Computed values

tetragonal CaC2, +3% uniaxial strain along [110]
functional: PET-OMat-S (machine-learned potential)
atomic volume: 16.4 Å³ per atom
measured: unstrained CaC2 (P-1): volume 16.32 Å³/atom (diffraction)

Tc2Al3 (space group P-3m1)
functional: r2SCAN
atomic volume: 16.4 Å³ per atom